First-principles data

| formula | space group | case | method | remark | result | measured |
|---|---|---|---|---|---|---|
| Ni₃IrGe₄ | Pm, No. 6 | - | DFT-r2SCAN | - | elastic constant (C44) 83.4 GPa; elastic constant (C55) 115 GPa; elastic constant (C66) 111 GPa; elastic constant (C15) 3.1 GPa; elastic constant (C25) 4.1 GPa; elastic constant (C35) 2.0 GPa | - |
| MgS | R3m | - | DFT-PBEsol | - | volume 23 Å³ per atom | MgS (Fm-3m): volume = 17.61 Å³/atom (diffraction) |
| Ba₃Sn₄Ge₂ | C2/m, No. 12 | start: HSE06 | G0W0@HSE06 with spin-orbit coupling | - | margin of the class by G0W0 0.73 eV; inversion energy by G0W0 (negative if inverted) -1.70 eV; lasting inversion energy by G0W0 -0.73 eV | - |
| vanadia (V₂O₅) | Cmcm, No. 63 | holes | HSE06+SOC | - | highest power factor over relaxation time (300 K) 25 ×10¹⁰ W/(m K² s); highest power factor over relaxation time (600 K) 30 ×10¹⁰ W/(m K² s); highest power factor over relaxation time (900 K) 31 ×10¹⁰ W/(m K² s) | - |
| CuVO₄ | Imma, No. 74 | holes | HSE06+SOC | - | highest power factor over relaxation time (300 K) 9.0 ×10¹⁰ W/(m K² s); highest power factor over relaxation time (600 K) 29 ×10¹⁰ W/(m K² s); highest power factor over relaxation time (900 K) 45 ×10¹⁰ W/(m K² s) | - |
| ScNi₅ | P6/mmm, No. 191 | neutral missing scandium atom, Sc-rich | DFT-r2SCAN | - | defect formation energy 4.8 eV | - |
| SrMg₉Ag₃ | C2/m, No. 12 | - | DFT-r2SCAN | - | field gradient Vzz (Sr) 0.93 ×10²¹ V/m²; field gradient's asymmetry (Sr) 0.71; quadrupole coupling size (Sr) 6.88 MHz; highest NQR line (Sr) 1.10 MHz | - |
| Sc₆Ni₂N | P2₁/c, No. 14 | - | DFT-r2SCAN | - | net moment 0.0 μB per atom | - |
| C₁₅H₁₀CsNO₄ | P2₁, No. 4 | - | r²SCAN+rVV10 | - | energy above hull 161 meV/atom; cohesive energy 5.39 eV/atom; density 2.13 g/cm³ | - |
| Ca₂Si₅N₈ | Cc, No. 9 | - | DFT-r2SCAN | - | isochoric specific heat at 298 K 0.671 J/(g K) | - |
| VZnAl₂ | I-4m2, No. 119 | - | DFT-r2SCAN | - | reflectance (450 nm) 47 %; reflectance (550 nm) 48 %; reflectance (633 nm) 48 %; reflectance (650 nm) 47 % | - |
| Sr2Au2Sn3 | Cmcm | - | DFT-r2SCAN | - | permittivity at 633 nm (ε1) 3.4; permittivity at 633 nm (ε2) 21 | - |
| Ba₃Mo₂O₈ | C2/c, No. 15 | - | DFT-r2SCAN | - | calculated band gap 0.8 eV | - |
| Zn₂Sn₂As₃N | C2, No. 5 | missing tin atom, chemical potentials set by the host's decomposition products | r²SCAN with HSE06 band edges | further charges may be stable | formation energy with Fermi level in mid gap 1.47 eV | - |
| BaLaMnN4 | P21/m | - | DFT-r2SCAN | - | gap slope with pressure 19.8 meV/GPa; calculated gap slope with log volume -1.34 eV; calculated least direct gap slope with log volume -1.64 eV; hydrostatic bulk modulus 67.4 GPa | - |
| sodium antimony hexafluoride (NaSbF₆) | Fm-3m, No. 225 | - | DFT-r2SCAN | - | bulk modulus 25 GPa | - |